Simulation summary

We ran hybrid DFT (HSE06) on antisite Mg on the Ge sublattice in monoclinic Mg₂Ge₃O₈ (C2/m) (Wyck. 2a, frac. coords. 0 0 0) (remark: further charges may be stable) and found that its transition level ε(1−/2−) measured from the VBM is 1.45 eV and its transition level ε(1−/2−) measured down from the CBM is 3.87 eV.
When N in an interstitial position in a-O₆₀Sr₂₀Ti₂₀ (averaged over sites) is calculated with hybrid DFT (HSE06) (remark: this method failed its lab check; a learned potential made the glass), the transition level ε(1+/0) measured from the VBM is 2.42 eV, the transition level ε(1+/0) measured down from the CBM is 2.38 eV, the transition level ε(0/1−) measured from the VBM is 2.78 eV, the transition level ε(0/1−) measured down from the CBM is 2.02 eV, the transition level ε(1−/2−) measured from the VBM is 3.75 eV and the transition level ε(1−/2−) measured down from the CBM is 1.05 eV.
When orthorhombic Zr₂TiN₂ (Immm) (slab: large) is calculated with RPBE, the adsorption energy of atomic hydrogen at the GGA-RPBE level is -0.74 eV.
When orthorhombic RbLiLa₂S₄ (Cmcm) is calculated with r²SCAN+rVV10, the occupied S 3p band centre relative to the VBM is -1.17 eV.
We ran DFT (r2SCAN) on hexagonal Li₂Ca₂Si₂O₇ (P6₁22) and found that its one-dimensional rms displacement of Li atoms at 0 K is 0.081 Å, its one-dimensional rms displacement of Ca atoms at 0 K is 0.051 Å, its one-dimensional rms displacement of Si atoms at 0 K is 0.041 Å and its one-dimensional rms displacement of O atoms at 0 K is 0.058 Å.
When monoclinic K₂Mg₃Cl₈ (C2/m) is calculated with r²SCAN+rVV10, the potassium phonon band centre is 119 cm-1, the magnesium phonon band centre is 239 cm-1 and the chlorine phonon band centre is 164 cm-1.
When hexagonal ZrScGa₄ (P6/mmm) is calculated with DFT (r2SCAN), the formation energy per atom is -0.58 eV per atom.
When N on Se's site in MgCdSe2 (P3m1) (site 1b at 1/3 2/3 0.11, in the growth that favours it most) is calculated with r²SCAN+rVV10 with HSE06 band edges, the ΔHf (EF = E_VBM + Eg/2) is 2.32 eV.
When Pu2Pt2In (P4/mbm) is calculated with DFT (r2SCAN), the average partial charge on plutonium by Bader partitioning is 1.40 e, the average partial charge on platinum by Bader partitioning is -1.37 e and the average partial charge on indium by Bader partitioning is -0.06 e.
When tetragonal Ga₂SnBi₂ (I4/mmm) is calculated with r²SCAN+rVV10, the atomic volume is 25.8 Å3/atom.
We ran DFT (r2SCAN) on Pt incorporated on the Al sublattice in cubic PdAl₂ (Fm-3m) (1/32 substitution) (remark: doubtful) and found that its density of states N(E) averaged over approximately EF ± 0.4 eV is 0.359 states/eV per atom.
When Al incorporated on the Ti sublattice in tetragonal Sr₂TiO₃F₂ (P4/nmm) is calculated with r²SCAN with HSE06 band edges (remark: further charges may be stable), the PL band width W(300 K) for electron capture by the 0 state is 0.70 eV.
When DyCo3B2 (P6/mmm) is calculated with DFT (r2SCAN), the Raman shift of the strongest line is 562 cm-1.
When triclinic C₁₃H₉BCl₃N (P-1) is calculated with r²SCAN+rVV10, the formation energy relative to the convex hull is 174 meV atom⁻¹, the cohesion energy is 5.23 eV per atom and the ρ is 1.64 g/cm³.
We ran DFT (r2SCAN) on orthorhombic Sc₃SbO₇ (Cmcm) and found that its EFG tensor eigenvalue Vzz for Sb is 13.3 ×10²¹ V/m², its electric field gradient asymmetry η at the antimony nucleus is 0.30, its magnitude of CQ(Sb) is 174 MHz and its highest-frequency Sb NQR line is 51.3 MHz.
We ran DFT (r2SCAN) on rhombohedral Mn₃Co₃Si₂ (R3m) and found that its reflectance (λ = 450 nm) is 46 %, its reflectance (λ = 550 nm) is 53 %, its reflectance (λ = 633 nm) is 48 % and its reflectance (λ = 650 nm) is 49 %.
We ran DFT (r2SCAN) on tetragonal CaMgRu₂Ge₂ (P4mm) and found that its 11 component of the elastic stiffness tensor in Voigt notation is 157 GPa, its 12 component of the elastic stiffness tensor in Voigt notation is 40.1 GPa, its 13 component of the elastic stiffness tensor in Voigt notation is 58.5 GPa, its 33 component of the elastic stiffness tensor in Voigt notation is 116 GPa, its 44 component of the elastic stiffness tensor in Voigt notation is 31.8 GPa and its 66 component of the elastic stiffness tensor in Voigt notation is 75.4 GPa.
When beta-GaSe (P6₃/mmc) (under uniaxial strain of +1% in the [0001] direction) is calculated with HSE06+D3, the unit-cell parameter a is 3.758 Å, the cell length c is 16.55 Å, the ρ is 4.880 g/cm³, the average distance from each atom to its closest neighbor is 2.454 Å, the shortest center-to-vertex distance in the Ga coordination polyhedron is 2.451 Å and the largest Ga–ligand distance in the first coordination shell is 2.458 Å. As measured, unstrained GaSe (hexagonal, P63/mmc) has a density of 5.03 g/cm³. As measured, unstrained GaSe (β, P63/mmc) has a = 3.75 Å.
We ran HSE06+D3(BJ) on orthorhombic Cu₂SiO₃ (Cmc2₁) (-1.6% isotropic strain within the (100) plane) and found that its atomic volume is 12.4 Å3/atom.
We ran r²SCAN+U on rhombohedral FeCrF₆ (R-3) and found that its 3d orbital population per Fe atom (occupied states) is 5.5, its occupied Fe 3d band centre relative to the VBM is -6.30 eV, its 3d orbital population per Cr atom (occupied states) is 3.8, its occupied Cr 3d band centre relative to the VBM is -2.00 eV, its 2p orbital population per F atom (occupied states) is 5.6 and its occupied F 2p band centre relative to the VBM is -3.60 eV.
We ran r²SCAN+rVV10 on the (0001) surface of ε-GaTe (P-6m2) (ending in Te over Ga, from the bulk band edges) and found that its CBM depth below vacuum is 3.96 eV.
We ran hybrid DFT (HSE06) on SbNO (I212121) (-3% uniaxial strain along [001]) and found that its unit-cell parameter a is 5.423 Å, its lattice constant b is 5.880 Å, its cell length c is 7.664 Å, its ρ is 4.125 g/cm³, its average distance from each atom to its closest neighbor is 1.919 Å and its shortest center-to-vertex distance in the N coordination polyhedron is 1.917 Å.
When Tl4Ca3Cl10 (I4/mmm) is calculated with r²SCAN+rVV10, the calculated band gap is 4.42 eV.
When SrLa5F17 (P1) is calculated with DFT (r2SCAN), the EFG tensor eigenvalue Vzz for Sr is 7.55 ×10²¹ V/m², the electric field gradient asymmetry η at the strontium nucleus is 0.26, the magnitude of CQ(Sr) is 55.6 MHz and the highest-frequency Sr NQR line is 9.22 MHz.
When C5H11NO (P21/c) is calculated with r²SCAN+rVV10, the 2p orbital population per C atom (occupied states) is 2.9, the occupied C 2p band centre relative to the VBM is -3.92 eV, the 1s orbital population per H atom (occupied states) is 0.7, the occupied H 1s band centre relative to the VBM is -4.55 eV, the 2p orbital population per O atom (occupied states) is 4.7 and the occupied O 2p band centre relative to the VBM is -2.38 eV.
We ran r²SCAN+rVV10 on tetragonal Ba₂Ca₂P₂O (I4/mmm) (at a temperature of 600 K) and found that its median phonon MFP for thermal transport is 27 nm, its median phonon group velocity (heat-carrying modes) is 2.6 km/s and its median τph (heat carriers) is 9.2 ps.
We ran DFT (r2SCAN) on orthorhombic Ca₅LaTl₆ (Cmmm) and found that its EFG tensor eigenvalue Vzz for La is -1.65 ×10²¹ V/m², its electric field gradient asymmetry η at the lanthanum nucleus is 0.74, its magnitude of CQ(La) is 8.21 MHz and its highest-frequency La NQR line is 1.66 MHz.
We ran DFT (r2SCAN) on cubic Sc₄CoGa₁₂ (Im-3m) and found that its 4p orbital population per Ga atom (occupied states) is 2.1 and its centroid of the occupied Ga 4p PDOS (EF = 0) is -3.78 eV.
When Tl2CaCdF6 (Pmma) is calculated with a hybrid's calculation of manganese's light (HSE06 ΔSCF on r²SCAN+U's structure, scaled to measurement), the emission energy Eem of Mn²⁺ is 2.26 eV.
When electrons in tetragonal InSe (I4/mmm) is calculated with HSE06 + SOC, the Seebeck coefficient α for a doping density of 1e+18/cm³ at 300 K is -160 μV K⁻¹, the Seebeck coefficient α for a doping density of 1e+19/cm³ at 300 K is -244 μV K⁻¹, the Seebeck coefficient α for a doping density of 1e+20/cm³ at 300 K is -95 μV K⁻¹ and the Seebeck coefficient α for a doping density of 1e+21/cm³ at 300 K is -21 μV K⁻¹.
When eta-Ti₃Cu₃O is calculated with DFT (r2SCAN), the zero-point volume expansion is 0.55 % of volume, the equilibrium volume at 300 K is 12.57 Å3/atom, the crystal density (300 K) is 6.61 g/cm³, the static bulk modulus B0 is 167 GPa, the B(0 K) is 163 GPa and the B(300 K) is 160 GPa. Experimentally, it has a volume of 12.68 Å³/atom (diffraction).
We ran r²SCAN+rVV10 on monoclinic PdH₂S₄O₁₄ (P2₁/c) and found that its frequency of the highest phonon mode is 3092 cm-1, its frequency of the uppermost LO branch as q → 0 is 3092 cm-1, its average phonon frequency ⟨ω⟩ is 626 cm-1, its first-moment Debye temperature is 1201 K, its largest phonon band gap is 1503 cm-1 and its zero-point energy (ZPE) is 116.4 meV atom⁻¹.